DFT results

When Ge₃Na₂P₃ (P1̄) is calculated with DFT (r2SCAN), the unit cell dimension a is 3.619 angstrom, the unit cell dimension b is 8.980 angstrom and the unit cell dimension c is 11.38 angstrom.
We ran DFT (r2SCAN) on BCo₄Gd (P6/mmm) and found that its reflectance at 450 nm is 54 %, its reflectance at 550 nm is 56 %, its reflectance at 633 nm is 59 % and its reflectance at 650 nm is 59 %.
We ran hybrid DFT (HSE06) on Ge on the Si site neighboring the H interstitial in 4H-CSi and found that its total spin moment for q = +1 is 0 Bohr magnetons and its total spin moment for q = -1 is 0 Bohr magnetons.
We ran r2SCAN with spin–orbit coupling on electrons as charge carriers in B₂MgO₅Sr (P2₁/c) and found that its Seebeck coefficient at 300 K and a carrier concentration of 1e+18 cm⁻³ is -405 uV/K and its Seebeck coefficient at 300 K and a carrier concentration of 1e+19 cm⁻³ is -214 uV/K.
We ran DFT (r2SCAN) on Ag₆Mg₆Sr (Immm) and found that its unscreened free-carrier plasma energy ħω_p is 5.49 eV, its minimum unscreened plasma energy over polarizations is 5.22 eV, its lowest-energy plasmon is 9.27 eV, its plasmonic FOM (−Re ε/Im ε) at 633 nm is 3.1, its fraction of incident sunlight absorbed by an opaque specimen is 15 % and its luminous transmittance of a 10 nm thick film is 44 %.
When MoNiAg2Al6 (Amm2) (-2% uniaxial strain along [100]) is calculated with DFT (r2SCAN), the average DOS within approximately ±0.2 eV of the Fermi level is 0.301 states/eV per atom, the total energy per atom referenced to zero strain is 2.527 meV/atom and the applied uniaxial stress (σ > 0 for tension) is -2.648 GPa.
When O₂SrTa (C2/m) is calculated with DFT (PBEsol), the average Ta-site bond length (6 nearest neighbors) is 2.204 angstrom.
We ran DFT (LDA) on CdGe₂SeTe₂ (P3m1) and found that its lowest zone-center optical phonon frequency (negative if imaginary) is 48.77 cm-1.
We ran HLE17 on FeIrNiV (Pmmm) (+1% (001) biaxial strain, out-of-plane dimension fixed) (remark: doubtful) and found that its average DOS within approximately ±0.2 eV of the Fermi level is 0.674 states/eV per atom, its average vF is 3.879 10⁵ m/s, its spin polarisation near the Fermi level is -56.94 % and its highest spin moment of any atom is 2.894 Bohr magnetons.
When RbTl3In2Br6 (C2/m) is calculated with r2SCAN+rVV10, the calculated lowest direct energy gap with spin–orbit effects is 2.08 eV.
When KTe₆Th₂Tl₃ (C2/m) is calculated with r2SCAN+rVV10, the ΔEf is -1.01 eV/atom.
When Al5As4Sb (R3m) is calculated with GW (G₀W₀@PBE), the calculated Eg (direct) is 1.740 eV.
We ran r2SCAN+rVV10 on AsBr₆LiNa₂ (R3) and found that its me* (∥ ab) is 5.5 m_e and its me* along c is 2.8 m_e.
We ran r2SCAN+rVV10 on At₄Na₃Tl (Cmmm) and found that its mean Bader basin volume V_Bader of Na is 10.9 Å³, its mean Bader basin volume V_Bader of Tl is 32.7 Å³ and its mean Bader basin volume V_Bader of At is 60.0 Å³.
When Cl₅Sb (P2₁/c) (at 4 gigapascals) is calculated with HISS, the calculated Eg (direct) is 3.521 eV and the direction-averaged hole mass mh (harmonic mean) is 2.147 m_e.
When MnPt2Al8 (Immm) is calculated with DFT (r2SCAN), the plasma frequency is 3.24 eV, the rms band velocity at the Fermi level is 4.68 ×10⁵ m/s, the ρ0 × λ is 23.7 ×10⁻¹⁶ Ω m², the lowest free-carrier plasma energy is 2.93 eV, the largest principal value of ωp is 3.57 eV and the ρλ along the most favorable axis is 19.2 ×10⁻¹⁶ Ω m².
We ran DFT (r2SCAN) on Zr2In (C2/m) and found that its electron count per formula unit in the interstitial region is 0.13.
We ran r2SCAN shifted to the HSE06 gap on Cl₂OPd₂ (I4₁/amd) and found that its calculated onset–gap separation (E_onset − E_gap) is 0.24 eV, its optical absorption edge at 10 μm⁻¹ (direct transitions only) is 2.79 eV, its optical absorption coefficient for vertical transitions at a wavelength of 589 nm is 0.00 per μm and its theoretical maximum power conversion efficiency of a 0.5 μm thick solar cell from direct absorption is 7.4 %.
When C₃Ga₂N₃V₈ (P3̄m1) is calculated with DFT (r2SCAN), the largest sphere-integrated spin magnetic moment is 1.19 Bohr magnetons.
When p-type transport in AsCdGeP (I2₁2₁2₁) is calculated with r2SCAN with spin–orbit coupling (remark: The undoped crystal's own electrons and holes change the coefficient by 10 μV/K or more up to 10¹⁸ per cm³ at 900 K, and the second set's often at heavier doping and lower temperature too. Those values hang on the gap, and on giving electrons and holes the same relaxation time. r2SCAN usually makes a gap too narrow. HSE06 gives these bands a gap of 1.07 eV), the Seebeck coefficient at 900 K and a carrier concentration of 1e+18 cm⁻³ is 393 uV/K, the Seebeck coefficient at 900 K and a carrier concentration of 1e+19 cm⁻³ is 440 uV/K, the Seebeck coefficient at 900 K and a carrier concentration of 1e+20 cm⁻³ is 261 uV/K and the Seebeck coefficient at 900 K and a carrier concentration of 1e+21 cm⁻³ is 121 uV/K.
We ran HISS+SOC on CHfInSc₂ (P4/mmm) (uniaxial [110] strain of +1%) and found that its volume is 18.4 A^3/atom.
We ran RPBE on Ca5(PO4)3F (P63/m) and found that its volume is 13.5 A^3/atom. Measurements on it find a volume of 12.47 Å³/atom (diffraction).
We ran HSE06 with spin–orbit coupling on Al₂H₂Sr (P3̄m1) and found that its equilibrium electron-hole pair density of the undoped crystal at 300 K is 7.9e+19 cm^-3, its equilibrium electron-hole pair density of the undoped crystal at 600 K is 9.5e+19 cm^-3 and its equilibrium electron-hole pair density of the undoped crystal at 900 K is 1.2e+20 cm^-3.
When F₁₉O₅V₆ (Cm) is calculated with r2SCAN+U+rVV10 and HSE06 (remark: signs depend on the cell's orientation), the piezoelectric modulus d11 is -4.0 pC/N, the piezoelectric modulus d12 is 8.4 pC/N, the piezoelectric modulus d13 is -8.9 pC/N, the piezoelectric modulus d15 is 63.6 pC/N, the piezoelectric modulus d24 is -2.7 pC/N and the piezoelectric modulus d26 is 0.6 pC/N.